DFT results

Sr$_2$Au$_5$Al in I4mm, no. 107 was studied in r²SCAN, where its d$_{NN}$(Au–Al) equals 2.47 Å and its d$_{NN}$(Sr–Au) equals 3.28 Å.
CoFeV$_4$O$_{12}$ in P1, no. 1 was studied in r2SCAN+U, where its modulus of rigidity equals 28.2 GPa, its Young's modulus of elasticity equals 73.6 GPa, its transverse contraction ratio equals 0.31, its density ρ equals 3.49 g/cm³, its K equals 62.3 GPa and its universal anisotropy factor A$_U$ equals 0.21.
CaTi2O4-type magnesium chromite was studied in GGA-PBEsol, where its elastic stiffness coefficient c$_{33}$ equals 382 GPa, its elastic stiffness coefficient c$_{44}$ equals 120 GPa and its elastic stiffness coefficient c$_{66}$ equals 128 GPa.
La$_2$Ni$_2$O$_5$ in P4$_2$/m, no. 84 (calculated at 300 K) was studied in r2SCAN+U, where its 50% thermal conductivity accumulation frequency equals 58 cm^-1 and its 90% thermal conductivity accumulation frequency equals 228 cm^-1.
Within r²SCAN, a (001)-oriented Mg$_5$Pd$_6$Si surface in Cmmm, no. 65 (top layer a half-occupied layer of Mg, then 3 Pd) is found to have a specific surface energy of 1.45 J/m2.
MgInTiS$_4$ in Imma, no. 74 was studied in r²SCAN, where its Mg-site V$_{zz}$ equals 0.34 ×10²¹ V/m², its asymmetry parameter η of the Mg EFG tensor equals 0.50, its magnitude of the Mg quadrupole coupling constant equals 1.63 MHz, its highest pure quadrupole resonance frequency of magnesium equals 0.468 MHz, its In-site V$_{zz}$ equals 4.11 ×10²¹ V/m² and its asymmetry parameter η of the In EFG tensor equals 0.39.
Within r²SCAN, a (001)-oriented Cu$_2$(PO$_4$)F surface in C2/c, no. 15 (top layer a half-occupied layer of Cu, then OF, 2 O, Cu, O, P, P, O, Cu, 2 O, OF and 2 Cu) is found to have a specific surface energy of 0.59 J/m2.
La$_4$AsP$_2$Te in P2/m, no. 10 was studied in r2SCAN+rVV10, where its elastic modulus c$_{46}$ equals 21.4 GPa.
Within r2SCAN with spin–orbit coupling, CrHfVO$_6$ in P4$_2$nm, no. 102 is found to have a magnetocrystalline anisotropy K of 0.037 MJ/m³, a MCA energy of 0.022 meV per magnetic atom and a spin-only magnetisation of 0.36 T.
Within r2SCAN+rVV10, C$_{18}$H$_{48}$Si$_4$Sn in R3, no. 146 is found to have an E(VB) − E(VB−1) of 0.00 eV.
Within HSE06, corrected for spin-orbit coupling, cobalt triantimonide skutterudite is found to have a calculated energy band gap of 0.58 eV. Experimentally, it has a band gap of 0.2 eV (skutterudite, approximate).
RbK2Mn2F7 in I4/mmm was studied in r2SCAN+U, where its average second-order on-site IFC of Rb atoms equals 44 N/m, its average second-order on-site IFC of K atoms equals 37 N/m, its average second-order on-site IFC of Mn atoms equals 180 N/m and its average second-order on-site IFC of F atoms equals 71 N/m.
Sn$_{\mathrm{Bi}}$ in LuBiO$_3$ in C2/c, no. 15 was studied in DD-RSH-CAM, where its transition level ε(-1/+1) measured from the VBM equals 3.12 eV and its transition level ε(-1/+1) measured down from the CBM equals 1.78 eV.
Within r²SCAN, Sr$_2$Au$_6$ZnSi in R$\bar{3}$m, no. 166 is found to have a L* (CIELAB colour) of 81, an a* (CIELAB colour) of 3, a b* of 7 and a C* (CIELAB color) of 8.
Co5Al in C2/m was studied in r2SCAN with spin–orbit coupling, where its magnetocrystalline anisotropy K equals 0.28 MJ/m³, its MCA energy equals 0.024 meV per magnetic atom, its magnetocrystalline anisotropy field μ₀H_A equals 0.46 T, its hardness parameter κ equals 0.39, its theoretical maximum energy product equals 390 kJ/m³ and its spin-only magnetisation equals 1.52 T.
Pn-3m Cu2O(110) on Fm-3m KCl(110) was studied in r2SCAN+rVV10, where its shortest nearest-neighbour distance across the interface equals 2.15 Å and its interface dipole equals 1.67 eV.
K$_2$TlGdI$_6$ in C2, no. 5 was studied in r2SCAN+rVV10, where its hole effective mass at 8 degrees from the crystallographic c direction equals 1.5 m₀, its hole effective mass along the b axis equals 3.1 m₀ and its hole mass 8° off the bc-plane normal equals 9.3 m₀.
Within r²SCAN, Y$_4$Ni$_3$Ge in Pmm2, no. 25 is found to have a density ρ of 5.99 g/cm³, an energy relative to competing phases of 39 meV atom⁻¹, a cohesive energy per atom of 4.82 eV per atom and a total density of states (TDOS) at E$_F$ of 0.72 per eV per atom.
A neutral O interstitial in 6H-BaFeO3 in P63/mmc (30-atom cell) was studied in r²SCAN, where its near-Fermi-level density of states (DOS, window half-width ≈ 0.4 eV) equals 0.226 states/eV per atom, its spin polarization near the Fermi level equals -85.83 %, its net magnetic moment of the simulation cell (spin only) equals 20 μB and its highest spin magnetic moment among all atomic sites equals 3.752 μB.
Within r²SCAN, TiV2Co in Immm is found to have an ε″ (interband, 3 eV) of 24 and an ε″ (interband, 5 eV) of 8.8.
87R-carborundum was studied in HSE06 with spin–orbit coupling, where its maximum hole effective mass over all directions equals 2.9 m₀, its density of states effective mass of holes equals 1.9 m₀ and its effective DOS N$_v$ (T = 300 K) equals 6.4e+19 per cm³. As measured, SiC (α, P63mc) has a hole mass of 1 m_e (weighted average).
Within r2SCAN+rVV10, ScSbS$_3$ in P2$_1$/m, no. 11 (calculated at 600 K) is found to have a 50% thermal conductivity accumulation frequency at 100 nm grain size of 51 cm^-1 and a 90% thermal conductivity accumulation frequency at 100 nm grain size of 169 cm^-1.
pyrite-type nickel diselenide was studied in OFR2, where its sound velocity, longitudinal equals 4.87 km s⁻¹, its shear-wave speed equals 2.52 km s⁻¹ and its Θ$_D$ equals 328 K. Experimentally, it has a Debye temperature of 297 K (calorimetric).
Sc$_2$AsTe in R$\bar{3}$m, no. 166 was studied in GGA-PBEsol, where its near-Fermi-level density of states (DOS, window half-width ≈ 0.2 eV) equals 0.446 states/eV per atom, its average electron speed at the Fermi level equals 4.928 10⁵ m/s, its orientationally averaged unscreened plasma frequency equals 3.881 eV, its free-carrier plasma energy in the ab plane equals 4.345 eV, its unscreened plasma frequency along c equals 2.726 eV and its direction-averaged ρλ equals 17.54 10⁻¹⁶ Ω m².
Al2VO5 in Cmcm was studied in PBEsol+DMFT at 600 K, where its magnetic-ion contribution to the states at the poorer edge of the DMFT gap (0 if there is no gap or a wide band sets it) equals 82 %.
Within r2SCAN+rVV10, TlLaIn2Cl6 in R3 is found to have a formation enthalpy of -1.72 eV per atom.
Within r2SCAN with hybrid band edges, the a-LaTaO$_4$–GaSb interface (remark: a learned potential made the glass; this method failed its lab check) is found to have a conduction band offset (insulator minus the semiconductor) of 2.009 eV and a valence band offset (barrier for holes from the semiconductor into the insulator) of 3.271 eV.
Ti$_4$MoCo$_3$ in P4/mmm, no. 123 was studied in r²SCAN, where its ε″ (interband, 3 eV) equals 24 and its ε″ (interband, 5 eV) equals 11.
Within HSE, lithium selenogallate (LiGaSe$_2$) in P$\bar{4}$m2, no. 115 is found to have a calculated direct gap E$_g$,dir of 2.321 eV. When LiGaSe2 (Pna21) is measured, the band gap is 3.66 eV (at 80 K, from the optical absorption edge, on a single crystal).
Within r²SCAN, La4InAl in C2/m is found to have an elastic modulus c$_{46}$ of -1.2 GPa.
The (010) surface of Ta2Se3 in P21/m (5.0 Å film) was studied in HSE, where its calculated energy band gap equals 0.98 eV.
MnNi4 in I4/m was studied in r²SCAN, where its magnetization M equals 1.29 Bohr magnetons per atom. In the lab, Ni0.8Mn0.2 (alloy) shows a saturation moment per atom of 0.43 μB (96 K, at elevated temperature, not extrapolated to 0 K, magnetization).